{"compound": "tantalum disulfide (TaS2)", "space_group": "R-3m, #166", "system": "uniaxial strain ∥ [11-20]: -1%", "method": "r²SCAN+D3(BJ)", "lattice constant c [Å]": 18.14, "ρ_calc [g/cc]": 6.920, "nearest-neighbor distance averaged over all atoms [Å]": 2.461, "d_min(S–first shell) [Å]": 2.461, "longest S–neighbour distance in the first coordination sphere [Å]": 2.466, "average Poisson strain [%]": 0.198, "measured": "unstrained TaS2 (phase not stated): density = 6.86 g/cm³"}
{"compound": "Ba3Al2Sn4", "space_group": "C2/m, #12", "method": "r²SCAN", "real part ε1 of the complex permittivity for 633 nm light": 11, "optical dielectric constant (imaginary part, 633 nm)": 19}
{"compound": "LaBrI2", "space_group": "P21/m", "method": "r²SCAN+SOC", "remark": "doubtful: it includes the strain energy of another functional's geometry", "formation enthalpy [eV per atom]": -2.1}
{"compound": "Ag2HgSnTeSe3", "space_group": "Cm", "method": "HSE06", "calculated minimum vertical band gap [eV]": 0.260}
{"compound": "Ca4Mg3Zn", "space_group": "P4/mmm, #123", "method": "r²SCAN", "modulus of rigidity [GPa]": 16.2, "modulus of elasticity [GPa]": 40.8, "Poisson ratio (ν)": 0.26, "ρ_calc [g/cc]": 2.10, "bulk modulus −V(∂P/∂V) [GPa]": 28.4, "elastic anisotropy index Aᵁ": 3.4}
{"compound": "Th3P4-type Th3As4", "method": "HSE06", "formation enthalpy [eV per atom]": -1.6}
{"compound": "AgMgCr4Se8", "space_group": "F-43m", "system": "at 600 K", "method": "r²SCAN", "50% thermal conductivity accumulation frequency at 100 nm grain size [cm⁻¹]": 41, "90% thermal conductivity accumulation frequency at 100 nm grain size [cm⁻¹]": 111}
{"compound": "In3AlP4", "space_group": "I-42m, #121", "system": "constrained to the In3AlAs4 lattice", "method": "B3LYP", "calculated bandgap energy [eV]": 1.6, "measured": "In3AlP4 (alloy, P63mc): band gap = 2.05 eV (nanostructure, 300 K, cathodoluminescence)"}
{"compound": "Fr4CuSi2O7", "space_group": "P-1", "method": "r²SCAN", "Cu 3d electron count per atom (filled states)": 9.3, "copper 3d band centre (filled states only, valence band top at zero) [eV]": -2.47, "Si 3p electron count per atom (filled states)": 0.9, "silicon 3p band centre (filled states only, valence band top at zero) [eV]": -4.75, "O 2p electron count per atom (filled states)": 5.2, "oxygen 2p band centre (filled states only, valence band top at zero) [eV]": -3.02}
{"compound": "K3Al2H9", "space_group": "P6_3/mmc, #194", "method": "r²SCAN", "in-plane (ab) electron effective mass [m_e]": 0.45, "c-axis electron effective mass [m_e]": 1.4}
{"compound": "KLiZrCl6", "space_group": "P-31c", "method": "r²SCAN+rVV10 shifted to the HSE06 gap", "no(589 nm)": 1.78, "nc(589 nm)": 1.77}
{"compound": "keutschite (AgCu2AsS4)", "system": "holes", "method": "r²SCAN with spin–orbit coupling", "remark": "The undoped crystal's own electrons and holes change the coefficient by 10 μV/K or more up to 10¹⁹ per cm³ at 600 K and up to 10²⁰ at 900 K, and the second set's often at heavier doping and lower temperature too. Those values hang on the gap, and on giving electrons and holes the same relaxation time. r2SCAN usually makes a gap too narrow. HSE06 gives these bands a gap of 1.21 eV", "S (900 K, doping 1e+18 cm⁻³) [μV/K]": 3, "S (900 K, doping 1e+19 cm⁻³) [μV/K]": 169, "S (900 K, doping 1e+20 cm⁻³) [μV/K]": 338, "S (900 K, doping 1e+21 cm⁻³) [μV/K]": 176}
{"compound": "KIrV2O8", "space_group": "C2/m", "method": "r²SCAN", "O 2p electron count per atom (filled states)": 4.8, "normalized first moment of the occupied O 2p projected density of states about EF [eV]": -3.50}
{"compound": "TiIrGe", "space_group": "F-43m, #216", "method": "LDA", "V/N [Å³/atom]": 17}
{"compound": "Al4GaSb4As", "space_group": "Imm2", "method": "vdW-DF-cx", "electron band mass [m_e]": 0.10}
{"compound": "LaPtSi", "space_group": "P-6m2, #187", "method": "r²SCAN", "Si 3p electron count per atom (filled states)": 3.0, "normalized first moment of the occupied Si 3p projected density of states about EF [eV]": -2.75}
{"compound": "Np2ZrS6", "space_group": "C2/m, #12", "method": "r²SCAN+rVV10", "energy above the convex hull [meV/atom]": 88, "energy of cohesion [eV per atom]": 5.58, "ρ_calc [g/cc]": 5.88, "heat of formation with spin-orbit effects included [eV per atom]": -1.765}
{"compound": "titanium tetrabromide (TiBr4)", "space_group": "P2_1/c, #14", "method": "r²SCAN+rVV10", "compression modulus [GPa]": 8}
{"compound": "BaDyFe4O7", "space_group": "P1, #1", "method": "r²SCAN+U shifted to the HSE06 gap", "remark": "4f levels left out", "calculated offset of the absorption onset above the band gap [eV]": 0.28, "photon energy at which the direct absorption coefficient reaches 10 μm⁻¹ [eV]": 2.31, "direct-transition absorption coefficient α(589 nm) [per μm]": 0.00, "limiting efficiency of a 0.5-micrometre-thick solar cell based on the direct absorption spectrum [%]": 13.8}
{"compound": "orthorhombic strontium zirconate", "space_group": "Pnma, #62", "system": "Zr self-interstitial (Zr_i)", "method": "r²SCAN with HSE06 band edges", "remark": "further charges may be stable", "trap level Et − Ev (4+/2+) [eV]": 4.18, "trap depth Ec − Et (4+/2+) [eV]": 1.13, "trap level Et − Ev (2+/+) [eV]": 4.47, "trap depth Ec − Et (2+/+) [eV]": 0.84, "trap level Et − Ev (+/0) [eV]": 5.24, "donor ionization energy (+/0) [eV]": 0.08}
{"compound": "Dy2Au2In", "space_group": "P4/mbm", "system": "(201) surface, ending in Au over Dy", "method": "r²SCAN", "displacement of surface gold atoms away from the middle of the slab [Å]": -0.21}
{"compound": "Al4SiO8", "space_group": "C2/m, #12", "system": "substitutional Cl on the O site (Cl_O), most favourable growth environment for this defect, position 4i, (x, y, z) = (0.36, 0, 0.54)", "method": "r²SCAN with HSE06 band edges", "defect formation energy at the valence band maximum (q = +1) [eV]": -1.30, "defect formation energy at the valence band maximum (q = -1) [eV]": 9.79}
{"compound": "InGa7As8", "space_group": "F-43m, #216", "system": "substitutional Sn on the In site (Sn_In), defect formation energy minimized over growth conditions", "method": "r²SCAN with HSE06 band edges", "remark": "further charges may be stable", "defect formation energy at the valence band maximum (q = +1) [eV]": -0.66, "defect formation energy at the valence band maximum (q = 0) [eV]": 0.39}
{"compound": "La2MoN4", "space_group": "P2_1/c, #14", "system": "(010) slab, N termination above La and LaN2", "method": "r²SCAN", "average surface stress (fxx + fyy)/2 (positive in tension) [N/m]": 0.8}